Computed values

According to WC, HfRuSi (hafnium ruthenium silicide) (Pnma, No. 62) (remark: doubtful: it includes the strain energy of another functional's geometry) has a formation enthalpy of -0.93 eV per atom.

At the RPA@r2SCAN level, Ti2PSb (P63/mmc) shows a formation enthalpy of -0.96 eV per atom.

According to LDA, Ag2Ga2SeSTe2 (C2) has a formation enthalpy of -0.32 eV per atom.

According to r2SCAN, Hf3PtS4Te4 (R3m, No. 160) has a formation enthalpy of -1.12 eV per atom.

At the r2SCAN+rVV10 level, NbV3O10 (niobium vanadium oxide) (P-4m2, No. 115) shows a formation enthalpy of -2.54 eV per atom.

According to r2SCAN, BeB2C2 (P-3m1, No. 164) has a formation enthalpy of 0.04 eV per atom.

According to PBEsol, TaNbCo3Ag intermetallic (R3m, No. 160) has a formation enthalpy of 0.13 eV per atom.

According to OFR2, WCo intermetallic (Pmma, No. 51) (remark: doubtful: it includes the strain energy of another functional's geometry) has a formation enthalpy of 0.07 eV per atom.

According to r2SCAN+U, K2Mn(SO4)F3 (P21/c) has a formation enthalpy of -2.42 eV per atom.

At the MACE-MPA-0 (machine-learned potential) level, LaNiGaSi (lanthanum nickel gallium silicide) (Cmcm, No. 63) shows a formation enthalpy of -0.73 eV per atom.

At the r2SCAN level, Y4Fe3In16 (P4/mmm) shows a formation enthalpy of -0.29 eV per atom.

According to r2SCAN+rVV10, Rb3CeSc2Te6 (C2/m) has a formation enthalpy of -1.52 eV per atom.

At the rev-vdW-DF2 level, InO(NO3) (Pcca) shows a formation enthalpy of -0.87 eV per atom.

According to r2SCAN+rVV10, LiInBr2 (lithium indium bromide) (Pnma, No. 62) has a formation enthalpy of -1.18 eV per atom.

According to HSEsol, copper cobalt germanium sulfide (Cu2CoGeS4) (I-42m, No. 121) has a formation enthalpy of -0.57 eV per atom.

At the r2SCAN level, a random alloy of ZnO0.978Te0.022 (F-43m) shows a formation enthalpy of -1.58 eV per atom.

At the r2SCAN level, ScHf2Zn (I4/mmm) shows a formation enthalpy of -0.14 eV per atom.

According to r2SCAN, CdHg5S2Se4 (P1, No. 1) has a formation enthalpy of -0.33 eV per atom.

At the RPA@r2SCAN level, cesium bifluoride (CsHF2) (R-3m, No. 166) shows a formation enthalpy of -2.33 eV per atom. Experiment gives CsHF2 (I4/mcm) a formation enthalpy of -923.9 kJ/mol (298.15 K, evaluated thermochemical table).

According to r2SCAN, CaNiAg intermetallic (Imma, No. 74) has a formation enthalpy of -0.11 eV per atom.

According to HSE06, ZnSc2Zr intermetallic (P4/mmm, No. 123) (remark: doubtful: it includes the strain energy of another functional's geometry) has a formation enthalpy of -0.20 eV per atom.

At the PBEsol level, MgNdPtGe2 (magnesium neodymium platinum germanide) (I-4m2, No. 119) shows a formation enthalpy of -0.79 eV per atom.

According to rMS-RPBEl, Cd3ZnSe4 (cadmium zinc selenide) (R3m, No. 160) (remark: doubtful: it includes the strain energy of another functional's geometry) has a formation enthalpy of -0.55 eV per atom.

At the r2SCAN level, Nb4As3 (Cmcm) shows a formation enthalpy of -0.70 eV per atom.